First-principles data

Ge$_{4}$SiSn$_{3}$ (space group R3m)
functional: r2SCAN meta-GGA
frequency of the lowest Γ-point optical mode (negative values denote imaginary frequencies): 35.37 1/cm

CsHf$_{2}$N$_{3}$ (space group R3m)
functional: r2SCAN meta-GGA
modulus of rigidity (G): 47 GPa
Young modulus: 128 GPa

Br$_{4}$K$_{2}$NpO$_{2}$ (space group C2/m)
functional: r2SCAN+rVV10
electron effective mass at 21° from [10$\bar{1}$]: 34 m_e

Mg$_{2}$O$_{5}$Sc$_{2}$ (space group P2/m)
functional: r2SCAN meta-GGA
ΔE$_{f}$: -3.40 eV/atom

NbS$_{7}$SeSn$_{3}$ (space group P3m1), substitutional indium impurity at the tin site ($\mathrm{In_{Sn}}$) (site 3 of 3), 1 in 9
functional: r2SCAN+D3(BJ)
lattice constant a: 3.606 Å
cell length c: 23.90 Å
mean dopant-site bond length (CN = 6): 2.601 Å
relative change in volume per atom: -0.585 %

Ge$_{7}$InZr$_{4}$ (space group Pmm2)
functional: r2SCAN meta-GGA
ΔE$_{f}$: -0.55 eV/atom

Fe$_{11}$O$_{17}$ (space group C2/c)
functional: r2SCAN+U
density: 5.19 g/cm^3
energy relative to competing phases: 34 meV atom⁻¹

Ba$_{2}$In$_{2}$Sr$_{3}$ (space group C2/m)
functional: r2SCAN meta-GGA
remark: metallic, and in good metals electrons carry most of the heat
B/G ratio: 2.19
longitudinal sound velocity: 2.49 km s⁻¹
transverse speed of sound: 1.33 km s⁻¹
average speed of sound: 1.48 km s⁻¹
Debye temperature: 125 K
κ$_{ph}$,min: 0.23 W/(m·K)

GeO$_{6}$SnTi (space group P$\bar{3}$1c), electron transport
functional: HSE06 with spin–orbit coupling
S at carrier concentration 1e+18 cm⁻³ and T = 600 K: -630 uV/K
S at carrier concentration 1e+19 cm⁻³ and T = 600 K: -432 uV/K
S at carrier concentration 1e+20 cm⁻³ and T = 600 K: -240 uV/K
S at carrier concentration 1e+21 cm⁻³ and T = 600 K: -86 uV/K

GaInN$_{2}$ (space group Pmc2$_{1}$), substitutional magnesium impurity at the gallium site ($\mathrm{Mg_{Ga}}$), in equilibrium with the phases into which the crystal would decompose
functional: r2SCAN with HSE06 band edges
formation energy at the VBM for charge state 0: 1.70 eV
formation energy at the VBM for charge state -1: 1.75 eV

HgCd3Se4 (space group P-43m), self-trapped hole
functional: r2SCAN+rVV10
remark: no self-trapped carrier was found
trapping energy: 0.00 eV

Np$_{2}$Rb$_{2}$Se$_{6}$Sn (space group C2/m)
functional: r2SCAN+rVV10 shifted to the HSE06 gap
calculated E$_{onset}$ − E$_{g}$: 0.09 eV
optical absorption edge at 10 μm⁻¹ (direct transitions only): 1.85 eV
direct absorption coefficient at 589 nm: 3.7 per μm
ideal solar cell efficiency η (thickness L = 0.5 μm, direct absorption): 30.2 %

Ti5PdPt2 (space group P-4m2)
functional: r2SCAN meta-GGA
modulus of rigidity (G): 75.1 GPa
Young modulus: 198 GPa
Poisson's ratio ν: 0.32
density: 9.79 g/cm^3
bulk modulus (K): 178 GPa
elastic anisotropy (universal index): 0.20

SnP2O7 (space group P-1)
functional: r2SCAN meta-GGA
remark: without LO-TO splitting
ω$_{max}$(Γ): 1253 1/cm

Ca6N2Se3 (space group R-3c), at 300 K
functional: r2SCAN meta-GGA
phonon frequency below which 50% of the heat is carried for a grain size of 100 nm: 67 1/cm
phonon frequency below which 90% of the heat is carried for a grain size of 100 nm: 218 1/cm

Rh (111) [Fm$\bar{3}$m] deposited on ZnPdF$_{6}$ (01$\bar{1}$2) [R$\bar{3}$]
functional: r2SCAN+rVV10 with HSE06 band edges
remark: this method failed a lab check: a barrier's change between two metals on one substrate
Schottky barrier to the conduction band: 0.468 eV
Schottky barrier to the valence band: 3.43 eV

AgCuO$_{4}$Sr$_{2}$ (space group P4/mmm)
functional: HSE06 with spin–orbit coupling
thermopower of the undoped material at 300 K assuming DOS-proportional scattering: 11 uV/K
thermopower of the undoped material at 600 K assuming DOS-proportional scattering: 13 uV/K
thermopower of the undoped material at 900 K assuming DOS-proportional scattering: 11 uV/K

α-MoO$_{3}$, -0.8% biaxial strain in the (100) plane
functional: r2SCAN+rVV10
lattice constant a: 13.84 Å
b-axis lattice constant: 3.658 Å
cell length c: 3.872 Å
density: 4.879 g/cm^3
mean nearest-neighbour (NN) spacing: 1.758 Å
shortest O–neighbor distance in the first coordination shell: 1.674 Å
measured: MoO3 (orthorhombic alpha-MoO3, Pnma): a = 13.867, b = 3.695, c = 3.957 Å (powder, the setting, XRD Rietveld refinement, on the paper's own axes); unstrained MoO3 (Pnma): density = 4.7 g/cm³ (298 K)

At$_{5}$CoY$_{4}$ (space group C2/m)
functional: r2SCAN+rVV10
electron occupation of the 4d subshell per yttrium atom: 2.1
centroid of the occupied Y 4d PDOS (E$_{F}$ = 0): -2.47 eV
electron occupation of the 3d subshell per cobalt atom: 7.9
centroid of the occupied Co 3d PDOS (E$_{F}$ = 0): -1.92 eV
electron occupation of the 6p subshell per astatine atom: 5.3
centroid of the occupied At 6p PDOS (E$_{F}$ = 0): -4.19 eV

ClFO$_{6}$Sc$_{2}$Se$_{2}$ (space group Pm)
functional: GGA-PBEsol
ε$_{s}$: 9.1

Fe$_{3}$GeSn$_{2}$ (space group P6/mmm)
functional: r2SCAN meta-GGA
stiffness matrix element C$_{11}$: 190 GPa
stiffness matrix element C$_{12}$: 90.3 GPa
stiffness matrix element C$_{13}$: 42.1 GPa
stiffness matrix element C$_{33}$: 197 GPa
stiffness matrix element C$_{44}$: 46.9 GPa

Fe2Pd4CuPt (space group Cmmm)
functional: optB86b-vdW
remark: doubtful: it includes the strain energy of another functional's geometry
ΔE$_{f}$: -0.09 eV/atom

Ga$_{4}$NbSe$_{8}$ (space group C2/m)
functional: r2SCAN meta-GGA
density of states N(E) averaged over approximately E$_{F}$ ± 0.4 eV: 0.216 states/eV per atom

GaPd$_{6}$Se$_{2}$ (space group I4mm)
functional: r2SCAN meta-GGA
V$_{zz}$(Ga): -1.14 ×10²¹ V/m²
EFG asymmetry (Ga): 0.00
magnitude of the Ga quadrupole coupling constant: 4.73 MHz
highest zero-field quadrupole resonance frequency of the Ga nuclei: 2.36 MHz

CsO$_{4}$PZn (space group Pna2$_{1}$)
functional: r2SCAN meta-GGA
density of states effective mass for electrons: 0.46 m_e
300 K effective density of conduction-band states N$_{C}$: 7.9e+18 per cm³
energy separation between the two lowest conduction bands: 1.50 eV
hole effective mass: 25 m_e
valence-band density-of-states effective mass: 15 m_e
valence-band effective DOS at 300 K: 1.5e+21 per cm³

CoInSi (space group P2$_{1}$/m), +2% biaxial strain in the (010) plane
functional: r2SCAN meta-GGA
first-shell Si bond distance (max.): 2.531 Å
strain component in the direction normal to (010): -1.885 %

Cd$_{2}$MgTe$_{4}$Zn (space group I$\bar{4}$), missing cadmium atom ($\mathrm{v_{Cd}}$), site 2c at 0 0.5 0.25, in the growth that favours it most
functional: r2SCAN+rVV10 with HSE06 band edges
remark: further charges may be stable
formation energy (E$_{F}$ = E$_{g}$/2): 1.16 eV

TbHg (111) [Pm$\bar{3}$m] on a Bi$_{2}$Te$_{3}$ (0001) [R$\bar{3}$m] substrate
functional: r2SCAN+rVV10
shortest interatomic distance across the interface: 3.02 Å

monolayer WSSe (Se side down) on Sb(01-12)
functional: r2SCAN+rVV10
W$_{ad}$ (unrelaxed): 0.341 J m⁻²
WF of the contact: 4.295 eV
vacuum level with the sheet relative to that without it: 0.652 eV

MoSi2-type Ti$_{2}$Zn
functional: the RPA on formation and cohesion (on r2SCAN's orbitals)
remark: from hcp Ti
RPA formation energy: -0.17 eV/atom

Ga$_{2}$O$_{6}$Sr$_{3}$ (space group I4/mmm), substitutional nitrogen impurity at the oxygen site ($\mathrm{N_{O}}$), site 8g at 0 0.5 0.08
functional: r2SCAN with HSE06 band edges
PL band width W(300 K) for hole capture by the -1 state: 0.59 eV

S$_{4}$TeZr (space group P2/m)
functional: r2SCAN+rVV10
cell volume per atom: 23.9 A^3/atom